First-principles data

rutile magnesium fluoride, P = 2 GPa; PBE+D3(BJ); average volume per atom 10.8 Å³/atom; vs expt.: MgF2 (P42/mnm) at ambient pressure: volume 10.73 Å³/atom (diffraction)
α-NaOH in Cmcm; r2SCAN meta-GGA; ion-clamped dielectric constant 2.23; lowest optical phonon frequency ω_opt(Γ) -212 1/cm; frequency of the highest optical mode at the Γ point (LO–TO splitting included) 3773 1/cm
SnSi3 in P3m1, -2% isotropic strain within the (0001) plane; GFN1-xTB (tight binding); average volume per atom 23.5 Å³/atom
Ba2ZnN2 in I4/mmm; r2SCAN+rVV10; mass per unit volume 5.52 g/cm^3; formation energy ΔEcp relative to the most competing phases -68 meV per atom; cohesive energy (E_coh) 3.81 eV per atom
La4BiO4Cl in Cmmm; r2SCAN+rVV10; mass per unit volume 6.56 g/cm^3; formation energy ΔEcp relative to the most competing phases -23 meV per atom; cohesive energy (E_coh) 6.46 eV per atom
BeRu3Pa in Pm-3m, ISPIN = 1; r2SCAN meta-GGA; incompressibility 216 GPa
AlInPAs in P3m1, +0.75% isotropic strain within the (0001) plane; DFT (PBEsol); relative change in the (0001) interplanar spacing -0.383 %
NbMoIr2 in Pmm2; r2SCAN meta-GGA; mass per unit volume 15.56 g/cm^3; formation energy ΔEcp relative to the most competing phases 62 meV per atom; cohesive energy (E_coh) 7.00 eV per atom; N(EF) 0.87 per eV per atom
TiPN3 in Amm2, ISPIN = 1; r2SCAN meta-GGA; mass per unit volume 3.15 g/cm^3; cohesive energy (E_coh) 5.46 eV per atom
MoSe2 with 40% MoS2, doped with 10^20.7 cm⁻³ Ta, grown at 1100 °C with anion share 0.3 and 10^−4 bar of hydrogen, annealed at 675 °C; r2SCAN (remark: hydrogen from H2 or its compound with the anion, whichever gives it the lower chemical potential); log10 of the hole concentration in cm⁻³ 20.70; base-10 logarithm of the equilibrium solubility in cm⁻³ 20.95; μ − μ_sat -0.180 eV
PdRaH3 in I4/mcm; r2SCAN meta-GGA; magnetization M 0.00 μ_B/atom
C15 Pt2Pr; DFT (PBE); average volume per atom 20.1 Å³/atom; vs expt.: volume 19.09 Å³/atom (diffraction)
PtAu in P4/mmm, (110) surface, 10.1 Å film; DFT (PBEsol) (remark: doubtful: the k-mesh, or the interpolation on it, may be too coarse); density of states N(E) averaged over approximately EF ± 0.2 eV 0.932 states/eV per atom
SnW4B2 in I4/mcm; r2SCAN meta-GGA; formation energy per atom 0.40 eV per atom
carbon in R-3m, -1% isotropic strain within the (0001) plane; rev-vdW-DF2; E_strain 7.577 meV per atom; avg. in-plane stress (+ = tension) -12.75 GPa
wurtzite zinc sulphide in P63mc, -0.8% isotropic strain within the (0001) plane; DFT (PBEsol) (remark: without LO-TO splitting); ω_max(Γ) 341 1/cm; vs expt.: unstrained ZnS (F-43m): highest zone-centre phonon 277 cm⁻¹ (Raman scattering at room temperature)
AgCs2Cl4 in P4/mmm; r2SCAN+rVV10; mass per unit volume 3.30 g/cm^3; formation energy ΔEcp relative to the most competing phases 75 meV per atom; cohesive energy (E_coh) 3.03 eV per atom
tin(II) sulfide in P4/nmm; r2SCAN+rVV10; lowest optical phonon frequency ω_opt(Γ) -78 1/cm; frequency of the highest optical mode at the Γ point (LO–TO splitting included) 296 1/cm
YbPb in P4/mmm; r2SCAN meta-GGA; computed bandgap energy 0.00 eV
CrLuB4 in Cmmm; time-dependent LDA; main peak position of the TDDFT energy-loss function 22.1 eV
W5Cs3S10F3 in P-1; r2SCAN+rVV10; shear modulus 18.8 GPa; E-modulus 48.3 GPa
MnVSrB6 in Imm2, double counting: fixed, kelvin: 600; PBEsol+DMFT at 600 K with a fixed double counting; DMFT magnetic-ion character of the band-edge states (lesser of the two edge values, 0 if there is no gap or a broad band defines it) 0.0 %
BiTlGe2Se6 in P1; r2SCAN+rVV10; formation energy per atom -0.35 eV per atom
Ni3Sb in I4/mmm; r2SCAN meta-GGA; mass per unit volume 9.82 g/cm^3; cohesive energy (E_coh) 4.23 eV per atom; N(EF) 0.36 per eV per atom
CaGaSiH in P3m1, +3% biaxial strain in the (0001) plane, other dimensions held; DFT (PBEsol) (remark: doubtful); avg. in-plane stress (+ = tension) 5.411 GPa
Cs2CuBeF6 in P21/m; r2SCAN meta-GGA; computed Eg (direct) 1.58 eV
MoWO6 in Pmc21, ultrathin sheet, 3-layer slab; r2SCAN+rVV10; cleavage energy 0.47 J/m^2
rock-salt CaTe in Fm-3m, -1% biaxial strain in the (111) plane; HSE06 hybrid DFT; computed minimum direct energy gap 3.419 eV
Ba3AsN in P63/mmc; r2SCAN+rVV10; minimum optical vibrational frequency -20 1/cm; frequency of the highest optical mode at the Γ point (LO–TO splitting included) 473 1/cm
InBN2 in P-4m2, -3% isotropic strain within the (001) plane; r2SCAN meta-GGA; average volume per atom 9.6 Å³/atom
δ-TiCu in P4/mmm; MACE-MPA-0 (machine-learned potential); G_VRH 33.37 GPa; VRH Young's modulus 91.25 GPa; c11 129.3 GPa; c12 101.7 GPa; c13 106.7 GPa; c33 146.4 GPa; vs expt.: TiCu (amorphous): Young's modulus 96.7 GPa (293 K)
AcLaO2Te in Cmcm; DD-r2SCANH with spin-orbit coupling; DD-r²SCANH Eg(min. direct) − Eg(fundamental) 0.09 eV